OFR2 gives half-Heusler TiNiSn (F-43m) a bulk modulus B of 142 GPa. Measurements on it find a bulk modulus of 124.9 GPa.
r²SCAN+U predicts that Mo2LiO4 (Imma) has a bulk modulus B of 91 GPa.
DFT (r2SCAN) gives LaAuOS (Cmme) a bulk modulus B of 84 GPa.
DFT (r2SCAN) gives Co6ScAs4 (P-6m2) a bulk modulus B of 162 GPa.
DFT (r2SCAN) predicts that MgSc3O (Pm) has a bulk modulus B of 63 GPa.
r²SCAN+rVV10 predicts that RhIrSe3 (Pca21) has a bulk modulus B of 152 GPa.
DFT (r2SCAN) predicts that Au2RhSc3 (P4/mmm) has a bulk modulus B of 126 GPa.
r²SCAN+rVV10 gives CuS2 (C2/m) a bulk modulus B of 86 GPa. In experiments on CuS2 (Pa-3), the bulk modulus is 98.8 GPa (powder, X-ray diffraction to 7 GPa).
DFT (r2SCAN) gives RhPTe (Pbca) a bulk modulus B of 132 GPa.
DFT-PBEsol predicts that ScCuSe2 (P3m1) has a bulk modulus B of 80 GPa.
r²SCAN+rVV10 predicts that Mg11HgAs8 (Cc) has a bulk modulus B of 55 GPa.
DFT (r2SCAN) gives GaPt5Ti6 (C2/m) a bulk modulus B of 192 GPa.
DFT (r2SCAN) gives CaB6 (Pm-3m) a bulk modulus B of 155 GPa. When it is measured, the bulk modulus is 170 GPa (powder, synchrotron XRD in a diamond anvil cell at room temperature).
DFT-PBEsol gives IrAlO4 (Pmmm) (Pmmm order with 50% unlike pairs) a bulk modulus B of 248 GPa.
DFT (r2SCAN) predicts that V3Nb2As2 (C2/m) has a bulk modulus B of 185 GPa.
MACE-MPA-0 (machine-learned potential) gives Zr2LaSi (Cmcm) (remark: doubtful: the cell is unstable against strain in DFT) a bulk modulus B of 71 GPa.
DFT (r2SCAN) predicts that Zn5CdS4Te2 (R3) has a bulk modulus B of 64 GPa.
r²SCAN+rVV10 predicts that SnTi3 (Pm-3m) has a bulk modulus B of 112 GPa.
DFT (r2SCAN) predicts that Y3Ni2Ga4 (C2/m) has a bulk modulus B of 88 GPa.
SevenNet-l3i5 (machine-learned potential) gives FeZrH (Pmma) a bulk modulus B of 182 GPa.
r²SCAN+rVV10 predicts that Sr2ZnZrSe5 (Cmc21) has a bulk modulus B of 48 GPa.
DFT-PBEsol predicts that Ga2AlAs2P (Cm) has a bulk modulus B of 75 GPa.
r²SCAN+U predicts that 2H-CoCuO2 has a bulk modulus B of 201 GPa.
DFT-PBEsol gives KTlO2 (P-3m1) a bulk modulus B of 78 GPa.
DFT (r2SCAN) predicts that LaMgPd2Al (P4/nmm) has a bulk modulus B of 82 GPa.
DFT (r2SCAN) predicts that CoScGe (Pnma) has a bulk modulus B of 116 GPa.
r²SCAN+rVV10 gives HfTe2O6 (P2_1/c) a bulk modulus B of 27 GPa.
r²SCAN+U predicts that RuScNi2O6 (R3) has a bulk modulus B of 194 GPa.
DFT (r2SCAN) predicts that NiGe (P4/nmm) has a bulk modulus B of 150 GPa.